Simulation summary

Formula & Symmetry & System & Theory & Volume [Å³/atom] & experiment \\
\hline
rock-salt strontium selenide & - & under biaxial strain of -3% in the (001) plane & optB88-vdW & 29.3 & unstrained SrSe (Fm-3m): volume 30.23 Å³/atom (diffraction) \\
FeO4Os & I4_1md & - & r2SCAN+U & 10.7 & - \\
Al3O6Sb & P-3 & - & r2SCAN+rVV10 & 11.1 & - \\
AlAuHf & P6_3/mmc & - & r2SCAN+rVV10 & 17.7 & - \\
ordered W0.5Mo2.5Pt & P-4m2 & - & r2SCAN & 15.5 & - \\
BNaO4Si & P-3 & - & r2SCAN+U & 10.1 & BNaO4Si (P63): volume 10.25 Å³/atom (diffraction) \\
aluminum hydride (AlH3) & Fd-3m & - & r2SCAN & 11.4 & AlH3 (Pnnm): volume 9.52 Å³/atom (293 K, diffraction) \\
Al2As2InN & I-4m2 & under biaxial strain of +2% in the (001) plane & rSCAN & 19.3 & - \\
AgEuLuS3 & C2/m & - & r2SCAN & 22.1 & - \\
Ti5In3Ga & P63/mcm & - & PBE & 18.6 & - \\
ordered Na0.5Li0.5CaF3 & Cmc2_1 & - & r2SCAN & 13.3 & - \\
tr3-calcium disilicide & - & -1.2% uniaxial deformation along [11-20] & PET-OMat-S (machine-learned potential) & 22.5 & unstrained CaSi2 (P-3m1): volume 22.25 Å³/atom (diffraction) \\
ClO3Rb & R3m & - & PBEsol & 17.3 & volume 17.51 Å³/atom (diffraction) \\
Li2N2OTi2 & R-3m & - & r2SCAN & 9.0 & - \\
wurtzite ZnTe & P63mc & +0.8% uniaxial strain along [0001] & bond-order (force field) & 27.5 & unstrained ZnTe (P63mc): volume 27.59 Å³/atom (diffraction) \\
LaN2Zr & P4/nmm & - & r2SCAN & 16.6 & - \\
AgO2Rh & R-3m & - & r2SCAN & 11.9 & - \\
AuBaGe & P-6m2 & - & r2SCAN & 28.2 & - \\
Na4Pb3Pd9 & Pm-3m & - & r2SCAN+rVV10 & 17.2 & - \\
Ga2S2Te & I4_1md & - & r2SCAN & 26.1 & - \\
PdPt3S4 & Pmmm & - & HSEsol & 18.2 & - \\
Ta2Ti & I4/mmm & - & BEEF-vdW & 17.9 & - \\
BiTaO2F4 & Pnma & - & r2SCAN & 14.1 & - \\
NaNbS2 & P6_3/mmc & - & PET-OMat-S+D3(BJ) (machine-learned potential) & 17.4 & volume 17.81 Å³/atom (diffraction) \\
CeKNaO6Te & C2 & non-spin-polarized & r2SCAN+rVV10 & 17.9 & - \\
BeNa2S4Sn & I-42m & - & r2SCAN & 20.1 & - \\
rock-salt NaF & Fm-3m & +1% uniaxial strain along [111] & r2SCAN+D3(BJ) & 12.0 & unstrained NaF (Fm-3m): volume 12.44 Å³/atom (303 K, diffraction) \\
LiMgMnTe3 & Cm & - & r2SCAN & 31.6 & - \\
defect chalcopyrite HgGa2S4 & I-4 & - & r2SCAN+rVV10 & 22.4 & volume 22.21 Å³/atom (diffraction) \\
SnSi7 & P-4m2 & - & PET-OMAD-S (machine-learned potential) & 21.6 & - \\
lutetium oxysulfide (Lu2O2S) & P6_3/mmc & - & r2SCAN & 15.4 & - \\
H3IO4 & R3c & - & r2SCAN+D4 & 10.4 & - \\